Q: What does r²SCAN+rVV10 give for cubic RuPo2 (space group Pa-3, no. 205)?
A: The heat of formation is -0.06 eV atom⁻¹.

Task: estimate the DFT-PBE result for trigonal Cs3Sb2Br9.
Answer: mass per unit volume 3.95 g/cc, decomposition energy ΔEd (compound minus competing phases) -71 meV/atom and cohesive energy 2.64 eV atom⁻¹

Q: What does DFT-r2SCAN give for trigonal zirconium indium lead carbide Zr2In2Pb5C (space group P-3m1, no. 164)?
A: The solar absorptance of a flat surface is 24 %, the −ε′/ε″ (532 nm) is 1.00, the 532 nm reflectivity is 75 % and the visible light transmittance of a film 10 nm thick is 14 %.

Q: What does DFT-PBEsol give for trigonal WSiC2 (space group P3m1, no. 156)?
A: The compression modulus is 240 GPa.

Q: What does DFT-r2SCAN give for tetragonal intermetallic YPt4Al4 (space group P4/nmm, no. 129)?
A: The V/N is 16.6 Å³/atom.

Q: What does DFT-r2SCAN give for tetragonal europium osmium arsenide EuOs2As2 (space group I4/mmm, no. 139)?
A: The V/N is 19.2 Å³/atom.

Task: estimate the DFT-r2SCAN result for GaAl3O6 (space group Pna21).
Answer: heat of formation -2.98 eV atom⁻¹

Q: What does r²SCAN+rVV10 give for tetragonal Dy2O2Te (space group I4/mmm, no. 139)?
A: The shear modulus μ is 48 GPa and the Young's modulus is 122 GPa.

Task: estimate the DFT-HSE06 result for hexagonal barium hafnium chloride BaHfCl6 (space group P63/m, no. 176).
Answer: calculated band gap 5.38 eV

Task: estimate the DFT (LDA) result for tetragonal intermetallic RhCuAl2 (space group P4/mmm, no. 123).
Answer: wavenumber of the lowest-lying optical phonon at the Brillouin zone centre (negative if imaginary) 132.8 1/cm

Q: What does DFT-r2SCAN give for cubic lithium calcium americium hydride Li2CaAmH6 (space group Fm-3m, no. 225)?
A: The mass per unit volume is 5.15 g/cc, the decomposition energy ΔEd (compound minus competing phases) is 29 meV/atom, the cohesive energy is 2.69 eV atom⁻¹ and the density of states at the Fermi energy is 0.04 per eV per atom.

Task: estimate the DFT-HSE06 result for triclinic yttrium thorium tantalum oxide YThTaO6 (space group P1, no. 1).
Answer: heat of formation -3.45 eV atom⁻¹

Q: What does r²SCAN+U give for Mn2UO6 (space group C2/m)?
A: The mass per unit volume is 7.03 g/cc and the decomposition energy ΔEd (compound minus competing phases) is 19 meV/atom.

Q: What does DFT-PBE give for tetragonal plutonium boride PuB (space group I4/mmm, no. 139)?
A: The maximum local moment m_max is 4.21 μB, the net magnetization is 0.00 T, the magnitude of the spin polarization at the Fermi level is 0.0 % and the lowest energy among non-FM spin configurations, referenced to FM is -135 meV per magnetic atom.

Task: estimate the r²SCAN+rVV10 result for Cr2CClF (space group P3m1).
Answer: V/N 12.6 Å³/atom

Task: estimate the time-dependent LDA result for cubic cesium lithium aluminum chloride Cs2LiAlCl6 (space group Fm-3m, no. 225).
Answer: main peak position of the TDDFT energy-loss function 21.8 eV

Task: estimate the r²SCAN+rVV10 result for monoclinic Hg2InSe3I (space group P21, no. 4).
Answer: V/N 30.6 Å³/atom

Q: What does optB88-vdW give for a two-dimensional (2D) nanosheet of monoclinic tungsten rhenium selenide WReSe4 (space group Cm, no. 8) (1-layer slab)?
A: The mean density of states in a window of roughly ±0.2 eV centred on EF is 0.371 states/eV per atom.

Q: What does DFT-r2SCAN give for C40 TaSi2 (space group P6222, no. 180)?
A: The calculated band gap is 0.00 eV.
In the lab, TaSi2 (P6222) shows a band gap of 0 eV (a metal, no gap).

Q: What does DFT-PBE give for Li2Pt (space group Fm-3m)?
A: The mass per unit volume is 6.60 g/cc, the decomposition energy ΔEd (compound minus competing phases) is 312 meV/atom and the cohesive energy is 3.15 eV atom⁻¹.

Q: What does VASP (PBEsol with hybrid band edges) give for WSe2, doped with 10^20.52 cm⁻³ Ta, grown at 1100 °C with anion share 0.8?
A: The decimal logarithm of the hole number density per cubic centimetre is 20.52, the acceptor transition level relative to the VBM is 0.158 eV and the supersaturation expressed as a chemical potential difference is -0.0948 eV.

Q: What does r²SCAN+rVV10, for the best-conducting or the mean polarisation give for tetragonal Zr2P3S (space group P4mm, no. 99) (wavelength: 633, thickness: 10) (remark: above a zero of ε1 at 1.19 eV that is too damped to count)?
A: The lowest plasmon energy ħω_p (highest-conductivity or averaged polarization) is 20.05 eV.

Q: What does MACE-MPA-0 (machine-learned potential) give for B1 LaSe?
A: The compression modulus is 67 GPa.
In the lab, it shows a bulk modulus of 74 GPa (powder, synchrotron X-ray diffraction in a diamond anvil cell).

Q: What does DFT-r2SCAN give for monoclinic Sr2SiSe3S (space group P21, no. 4)?
A: The mass per unit volume is 4.13 g/cc, the decomposition energy ΔEd (compound minus competing phases) is 5 meV/atom and the cohesive energy is 4.35 eV atom⁻¹.